Simulation summary

Co21NiPt2 (Immm)
functional: DFT-PBEsol
a: 4.979 Å
b-axis lattice constant: 7.023 Å
length of lattice vector c: 14.94 Å
calculated density: 10.72 g/cc
average nearest-neighbour interatomic distance: 2.458 Å
d_min(Ni–first shell): 2.432 Å

CaSnS2F (P4/nmm)
functional: r2SCAN + spin-orbit coupling
remark: The undoped crystal's own electrons and holes change the coefficient by 10 μV/K or more up to 10²¹ per cm³ at 300 K, up to 10²¹ at 600 K and up to 10²¹ at 900 K, and the second set's often at heavier doping and lower temperature too. Those values, of which some even have their sign reversed, hang on the overlap, and on giving electrons and holes the same relaxation time. r2SCAN can close a real gap
intrinsic a-axis thermopower at room temperature: -3 μV K⁻¹
intrinsic a-axis thermopower at 600 K: -6 μV K⁻¹
intrinsic a-axis thermopower at 900 K: -8 μV K⁻¹
intrinsic Seebeck coefficient along the c axis at room temperature: -2 μV K⁻¹

Ta4Co4Ir5 (I4/m)
functional: r2SCAN + spin-orbit coupling
spin-only magnetisation: 0.39 T

Mg2CdHgTe4 (P3m1), (11-20) surface, 9.2 Å film
functional: DFT-HSE06
surface ionisation energy: 5.92 eV

ScPdAu (Cmcm)
functional: DFT-r2SCAN
L* value: 70
CIELAB a*: 7
b*: -5
C* value in CIELAB color space: 8

YInSe2 (R3m)
functional: BEEF-vdW
directionally averaged hole effective mass (harmonic mean): 0.271 m_e

Na4Sn4(C2O4)3F6 (P-1)
functional: DFT-r2SCAN
elastic tensor component C44: 8.6 GPa
elastic tensor component C55: 12.6 GPa
elastic tensor component C66: 21.3 GPa
elastic tensor component C14: 12.1 GPa
elastic tensor component C15: 12.1 GPa
elastic tensor component C16: 3.9 GPa

C10H16MoN6 (P-1)
functional: r2SCAN+rVV10
splitting of the top two valence bands: 1.62 eV

Hf2S3Se (Pm), -2.25% biaxial strain in the (100) plane
functional: HSE06+D3
calculated Eg^dir: 1.360 eV
strain-induced change in total energy: 13.04 meV per atom
average of the two in-plane principal stresses (tension taken as positive): -3.996 GPa

LaRhPdSn (P-3m1)
functional: DFT-r2SCAN
formation energy: -0.82 eV atom⁻¹

In2GaAs3 (I-4m2)
functional: DFT-r2SCAN
lowest Γ-point phonon frequency excluding acoustic modes (imaginary reported as negative): 52.77 cm^-1
average lattice thermal conductivity at room temperature: 17.08 W/m·K
lattice contribution to the thermal conductivity normal to the c axis at room temperature: 18.29 W/m·K
lattice thermal conductivity parallel to c (300 K): 14.65 W/m·K
direction-averaged lattice contribution to the thermal conductivity at room temperature with every element isotopically pure: 17.14 W/m·K

Ta2VMn (P4/mmm)
functional: DFT-r2SCAN
occupation n_5d per Ta atom: 4.1
tantalum 5d band centre (filled states only, Fermi level at zero): -2.20 eV
occupation n_3d per V atom: 4.0
vanadium 3d band centre (filled states only, Fermi level at zero): -1.48 eV
occupation n_3d per Mn atom: 5.9
manganese 3d band centre (filled states only, Fermi level at zero): -1.58 eV

Ba2AuZn3Ga4 (P-4m2)
functional: DFT-r2SCAN
worst-axis ρ0λ: 26.1 ×10⁻¹⁶ Ω m²

MoRu3P2 (Pmc2_1)
functional: DFT-r2SCAN
worst-axis ρ0λ: 70.2 ×10⁻¹⁶ Ω m²

ScPd15Cu4 (P4/mmm)
functional: DFT-r2SCAN
bare plasma frequency ωpl: 4.23 eV
Fermi velocity vF (rms): 3.20 ×10⁵ m/s
ρ0λ product: 11.0 ×10⁻¹⁶ Ω m²
minimum plasma energy ħω_p: 3.71 eV
maximum Drude plasma frequency: 4.47 eV
best-axis ρλ: 10.1 ×10⁻¹⁶ Ω m²

La2RuZn16 (R3m)
functional: DFT-r2SCAN
mean imaginary part of the interband dielectric function from 800 to 2500 nm: 58

Ru2Cl5I (Amm2)
functional: HSE06+D3(BJ)
electronic density of states near the Fermi level (within about 0.4 eV): 0.419 states/eV per atom

HgAs2Cl6 (C2/c)
functional: r2SCAN+rVV10
formation energy: -0.74 eV atom⁻¹

kamiokite (Fe2Mo3O8)
functional: PBE+U
spin moment per Fe atom: 3.43 μB
spin moment per Mo atom: 1.13 μB
experiment: ordered moment = 4.6 μB (for Fe, 4.2 K, neutron powder diffraction)

SrCa2SbN (P4/mmm)
functional: DFT-r2SCAN
shear modulus G: 48.6 GPa
E-modulus: 114 GPa
Poisson ratio (ν): 0.17
calculated density: 4.11 g/cc
inverse volume compressibility: 57.7 GPa
AU: 0.09

Zn2SiO4-III (Pnma), at 600 K
functional: DFT-r2SCAN
κ_lat (a axis): 4.1 W/m·K
phonon thermal conductivity along b: 5.5 W/m·K
c-axis phonon thermal conductivity kph: 5.7 W/m·K

FeP3O11 (C2/c), at a temperature of 300 K
functional: r2SCAN+U
third-order force as a percentage of the second-order force for classical thermal displacements: 13
percentage contribution of four-phonon processes to the scattering of heat-carrying phonons: 19
off-diagonal contribution to lattice thermal conductivity in percent: 10

V6CoAl (Pm-3)
functional: DFT-r2SCAN
reflectance (λ = 450 nm): 64 %
reflectance (λ = 550 nm): 65 %
reflectance (λ = 633 nm): 67 %
reflectance (λ = 650 nm): 67 %

Ba9La2S12 (C2/m)
functional: r2SCAN+rVV10
ratio of bulk to shear moduli (K/G): 1.85
P-wave velocity VP: 4.31 km/s
shear-wave speed cs: 2.41 km/s
average sound velocity: 2.68 km/s
Debye temperature: 251 K
minimum lattice thermal conductivity κ_min: 0.50 W/m·K

SrYAgSe3 (Cmcm), electrons
functional: HSE06 + spin-orbit coupling
S (300 K, doping 1e+18 cm⁻³): -456 μV K⁻¹
S (300 K, doping 1e+19 cm⁻³): -262 μV K⁻¹
S (300 K, doping 1e+20 cm⁻³): -101 μV K⁻¹
S (300 K, doping 1e+21 cm⁻³): -29 μV K⁻¹

α-quartz SiO2, hydrogen–arsenic defect pair (H_i–As_Si)
functional: DFT-r2SCAN
metastable trap level Et − Ev (1+/0): 1.04 eV
metastable trap level Et − Ev (0/1−): 6.17 eV
metastable trap level Et − Ev (1−/2−): 5.84 eV

AuSn2SeS3 (R-3m)
functional: r2SCAN+rVV10 shifted to the HSE06 gap
calculated onset energy in excess of the band gap Eg: 0.84 eV
photon energy at which the direct absorption coefficient reaches 10 μm⁻¹: 1.99 eV
α_direct at λ = 589 nm: 15 per μm
ideal PCE at 0.5 μm absorber thickness (direct transitions only): 6.7 %

RhCuAs (F-43m)
functional: DFT-PBEsol
formation energy: -0.09 eV atom⁻¹

BaIr2B2 (I4/mmm)
functional: PBEsol + spin-orbit coupling
λep: 0.26
proportion of the total e-ph coupling strength λ carried by the three lowest-lying branches: 22 %
superconducting Tc: 0.00 K
Tc (anisotropic): 0.00 K
electronic heat capacity coefficient renormalised by electron-phonon coupling: 3.4 mJ/(K² mol of formula units)
electronic density of states N(EF) for both spin directions: 0.23 per eV per atom

Ni3Co3Te2O16 (Cm)
functional: r2SCAN+U
average Ni Bader charge: 1.51 e
average Co Bader charge: 1.55 e
average Te Bader charge: 3.36 e
average O Bader charge: -0.99 e

CdZnTe2 (Cm), tellurium-on-cadmium antisite defect (Te_Cd), 2a (0.24, 0, 0.74)
functional: r2SCAN+rVV10 with HSE06 band edges
remark: further charges may be stable
number of singly occupied orbitals in the +2 charge state: 0.00
number of singly occupied orbitals in the +1 charge state: 1
number of singly occupied orbitals in the 0 charge state: 0.00
number of singly occupied orbitals in the -2 charge state: 0.00

CrMnCoGe (F-43m)
functional: DFT-r2SCAN
unscreened Drude plasma energy: 2.68 eV
energy of the lowest plasmon mode: 18.32 eV
percentage of solar radiation absorbed by an opaque slab: 53 %
visible light transmission (VLT) through a 10 nm film: 18 %
mean imaginary part of the interband dielectric function from 800 to 2500 nm: 13